Crystal; Symmetry; Case; Functional; Remark; Result; observed
tetragonal La2Cu2S5; P42/m; -; BEEF-vdW; -; E_form -1.3 eV atom⁻¹; -
monoclinic sodium cuprate(III); C2/m; -; r2SCAN; -; calculated VBM–CBM gap 0.8 eV; -
cubic Ca2PdPt; Fm-3m; -; r2SCAN; -; bulk modulus B_0 71 GPa; -
orthorhombic cadmium silicon phosphide; Pna21; lattice fixed to that of ZnSiP2; sX-LDA; -; calculated direct band gap 2.228 eV; unstrained CdSiP2 (I-42d): smallest direct gap = 2.65 eV (298 K)
SbBPAs; R3m; -; r2SCAN; -; "electronic DOS in a window of about ±0.2 eV centered on the Fermi energy 0.217 states/eV per atom; Fermi velocity averaged over the Fermi surface 13.49 10⁵ m/s"; -
cubic AuSnBi; F-43m; -; HSE06; doubtful: it includes the strain energy of another functional's geometry; E_form 0.0 eV atom⁻¹; -
tetragonal Mg2InSn3; P4/mmm; -; r2SCAN; -; worst-axis ρ_0λ 14.0 ×10⁻¹⁶ Ω m²; -
monoclinic InGaAl4As4P2; Cm; -; MACE-MPA-0+D3(BJ) (machine-learned potential); -; E_form -0.4 eV atom⁻¹; -
orthorhombic Tl2CuMnS4; Fddd; -; r2SCAN; -; "energy above hull (E_hull) 54 meV atom⁻¹; cohesion energy 3.38 eV atom⁻¹; mass per unit volume 5.61 g cm⁻³; formation energy per atom including spin-orbit coupling -0.456 eV atom⁻¹"; -
Ge2WO5; Pbcn; -; r2SCAN; -; cell volume per atom 14 Å3/atom; -
cubic Ti3NbN4; Pm-3m; (110) surface, terminated by half a layer of Ti2N2 over TiNbN2; r2SCAN; -; work function 3.0 eV; -
tetragonal Na2VO(P2O7); P4bm; -; r2SCAN+U; -; calculated VBM–CBM gap 2.7 eV; -
cubic K4Mg3VF12; Im-3m; -; r2SCAN+U; -; E_form -3.5 eV atom⁻¹; -
tetragonal ZrP2S6; P42/m; -; r2SCAN; -; highest infrared-active longitudinal optical mode frequency 629 cm⁻¹; -
orthorhombic Sc3HfCo4; Pmmm; (011) surface, terminated by Co (out of ScCo) over ScCo and HfCo; r2SCAN; -; work function 4.0 eV; -
cubic cadmium telluride; Pm-3n; -; r2SCAN+rVV10; -; net spin moment 0.0 μB/atom; -
rhombohedral Mg3InGaO6; R3m; -; r2SCAN; without LO-TO splitting; ω_max(Γ) 699 cm⁻¹; -
L10 CoPt; P4/mmm; -; PBEsol; -; "electronic DOS in a window of about ±0.4 eV centered on the Fermi energy 1.174 states/eV per atom; DOS spin polarization near E_F -53.28 %; largest local magnetic moment (spin contribution) 1.854 μ_B"; ordered moment = 1.7 μB (for Co, on a powder)
Cr2GaC MAX phase; P63/mmc; -; PBEsol; -; cell volume per atom 11 Å3/atom; -
triclinic C18H12CuKN2O2; P-1; (001) surface, terminated by H (out of CH) over H, H (out of CH), C, C, C, C (out of CH), 2 H, C, C (out of CH) and CH; r2SCAN+rVV10; -; surface energy γ 0.1 J m⁻²; -
cubic La2Bi2O7; Fd-3m; -; r2SCAN; -; "bare plasma frequency ω_pl 1.72 eV; rms Fermi velocity ⟨v_F²⟩^(1/2) 1.86 ×10⁵ m/s; ρλ 33.2 ×10⁻¹⁶ Ω m²"; -
monoclinic Rb2VI4Cl2; C2/m; -; r2SCAN+U+rVV10; -; "electron effective mass at 23° from the normal to the ab plane 4.1 m_e; effective mass of electrons along the crystallographic b axis 4.9 m_e; effective mass m_n* for electrons 4° away from [10−1] 5.1 m_e"; -
hexagonal Ba5Al5Pb; P-6m2; -; PBEsol + spin-orbit coupling; -; "root-mean-square Fermi velocity 0.37 ×10⁶ m/s; logarithmic average phonon frequency ω_log 10 meV; ħω̄_2 15 meV; electron-phonon coupling constant λ times mean square phonon energy 90 meV²; phonon energy ħω where cumulative λ(ω) reaches λ/2 9.7 meV; phonon cutoff energy 39 meV"; -
TlSb3F18; P-3; -; r2SCAN+rVV10; -; "first-order pressure coefficient of the electronic gap 87.2 meV/GPa; calculated slope of E_g versus the natural logarithm of volume -1.86 eV; calculated dE_g^dir/d ln V -1.92 eV; bulk modulus 21.3 GPa"; -